potassium cobalt sulfide K₂Co₃S₄ (Fmmm, orthorhombic) / r2SCAN / modulus of elasticity in shear: 15.9 GPa / Young's modulus of elasticity: 40.9 GPa / ν: 0.29 / theoretical density: 3.45 g/cc / B: 26.2 GPa / Ranganathan–Ostoja-Starzewski anisotropy index: 2.7
Cs₂TiPo₃ (Cmcm, orthorhombic) / r2SCAN+rVV10 / average Bader charge of Cs: 0.76 e / average Bader charge of Ti: 1.42 e / average Bader charge of Po: -0.98 e
lutetium manganese oxide LuMnO₃ (P6₃cm, hexagonal) / rev-vdW-DF2 / isotropic shear modulus: 74.6 GPa / tensile modulus (isotropic): 195 GPa / orientation-averaged Poisson's ratio: 0.306 / elastic constant C11: 225 GPa / elastic constant C12: 115 GPa / elastic constant C13: 128 GPa
Rh₉IrZn₂ intermetallic (P4/mmm, tetragonal) / r2SCAN / Rh 4d orbital occupancy per atom: 8.3 / occupied Rh 4d band centre relative to EF: -2.79 eV / Ir 5d orbital occupancy per atom: 7.8 / occupied Ir 5d band centre relative to EF: -3.80 eV / Zn 3d orbital occupancy per atom: 10 / occupied Zn 3d band centre relative to EF: -7.06 eV
strontium telluride Sr₄Te₃ (R3̄m, rhombohedral) / r2SCAN+rVV10 / cell volume per atom: 40.7 Å^3/atom
lutetium copper oxide Lu₃CuO₆ (P1̄, triclinic) / r2SCAN with spin–orbit coupling / valence-band spin-splitting energy: 0.00 meV / spin-splitting parameter α of the valence band: 0.00 eV Å / conduction-electron spin splitting: 0.00 meV / SOC-induced spin-splitting parameter α (conduction band): 0.00 eV Å
Ag₂HgGeSe₂S₂ (C2, monoclinic) / r2SCAN+rVV10 shifted to the HSE06 gap / index of refraction at 589 nm almost perpendicular to the ab-plane: 3.05 / refractive index for 589 nm light polarised parallel to the b-axis: 3.09 / principal refractive index at 589 nm (4° from a): 3.20
amorphous InGaZnO4, W on Ga's site / HSE06 (remark: this method failed its lab check; a learned potential made the glass; often metastable) / σ[ε(+3/+1)] over sites, level referenced to the VBM: 0.25 eV
barium zinc antimonide Ba₂ZnSb₂ (Ibam, orthorhombic), (130) slab, terminated by Ba over Sb and BaSb, from the bulk band edges / HSE06 / surface ionisation energy: 2.89 eV
Sc5HfP6 (C2/m) / r2SCAN / elastic modulus c44: 91.1 GPa / elastic modulus c55: 90.7 GPa / elastic modulus c66: 77.0 GPa / elastic modulus c15: -19.6 GPa / elastic modulus c25: 19.9 GPa / elastic modulus c35: -0.1 GPa
WPd9Cu2 (P4/mmm) / r2SCAN / N(EF): 0.87 per eV per atom
In0.754Al0.246P (F-43m), random alloy / r2SCAN+rVV10 / cell volume per atom: 24.1 Å^3/atom
half-Heusler HfRuSb / r2SCAN / volume-normalized absorption cross section of a small nanosphere in water (400–700 nm): 5.6 μm²/μm³ / volume-normalized absorption cross section of a small nanosphere in water (700–1350 nm): 9.3 μm²/μm³
MnCo₃Al₂ intermetallic (P4/mmm, tetragonal), (101) slab, 10.7 Å thick layer / r2SCAN (remark: doubtful: the cell isn't fully relaxed) / work function Φ: 3.98 eV
calcium iridium nickel phosphide Ca₂IrNi₃P₄ (P4̄m2, tetragonal) / HISS+SOC / DOS within ~0.2 eV of EF: 0.368 states/eV per atom
BrCl (Cmcm, orthorhombic) / r2SCAN+rVV10 / minimum Br–Cl interatomic distance: 2.40 angstrom
tantalum molybdenum carbide TaMoC (P4/nmm, tetragonal) / r2SCAN / interband contribution to ε2 at 3 eV: 13 / interband contribution to ε2 at 5 eV: 16
RuAl₂ intermetallic (I4/mmm, tetragonal) / MACE-MPA-0 (machine-learned potential) / cell volume per atom: 13.8 Å^3/atom
lithium niobate-type MgTiO₃ / HSE06 / calculated energy band gap: 5.11 eV [expt.: MgTiO3 (geikielite, R-3): band gap = 3.7 eV]
Ta₃WRu₂ intermetallic (Imma, orthorhombic) / r2SCAN / compression modulus: 270 GPa
ThV₂O₇·2H₂O (P1̄, triclinic) / r2SCAN / average Bader charge of Th: 2.94 e / average Bader charge of V: 2.28 e / average Bader charge of O: -1.12 e / average Bader charge of H: 0.64 e
DyNi(SO₄)(OH)₃ (Pnma, orthorhombic) / r2SCAN+U / minimum H–O interatomic distance: 0.97 angstrom / minimum S–O interatomic distance: 1.47 angstrom / minimum Ni–O interatomic distance: 2.02 angstrom / minimum Dy–O interatomic distance: 2.27 angstrom
CsKNa₂Cd₄P₄ (I4mm, tetragonal) / HSE06 / calculated minimum direct band gap: 0.825 eV
NaClO₂ (C2/c, monoclinic) / r2SCAN / B: 24.6 GPa
Sr2Pd3ZnGe4 (P-4m2) / r2SCAN / N(EF): 0.44 per eV per atom
potassium gadolinium copper oxide KGdCuO₃ (C2/m, monoclinic) / Boltzmann equation in r2SCAN+U / κC/(κP + κC) at T = 300 K (r2SCAN+U phonon BTE): 5.33 % / r2SCAN+U average phonon linewidth-to-frequency ratio at 300 K: 2.2 %
strontium zinc palladium fluoride SrZnPdF₆ (P312, trigonal), (112̄0) slab, terminated by F over F and F / r2SCAN / filled surface-state position with respect to the VB maximum: 0.60 eV / mean in-plane tensile surface stress: 1.1 N/m
Sc₄RuGa₃ intermetallic (P4/mmm, tetragonal) / r2SCAN / CIELAB lightness L*: 80 / redness (a*): 2 / b* (CIELAB color): 0.00 / CIELAB chroma C*: 2
Ti₂Ta₂Ir intermetallic (I4/mmm, tetragonal) / r2SCAN / density of states at the Fermi level with spin-orbit coupling: 0.92 per eV per atom / cohesive energy Ec including the spin-orbit interaction: 6.56 eV/atom
wolframite-type GaTaO₄, (001) slab, 7.4 Å thick layer / SCAN+rVV10 / calculated energy band gap: 3.38 eV [expt.: bulk GaTaO4 (P2/c): band gap = 4.61 eV (powder, diffuse reflectance)]
Ca₂Ga₇Al intermetallic (P4̄m2, tetragonal) / r2SCAN / Re(ε) at 633 nm: 7.1 / absorptive part ε2 of the complex permittivity for 633 nm light: 34
Suzuki phase Li₆MgF₈ / HSE06 / calculated min. direct gap: 10.96 eV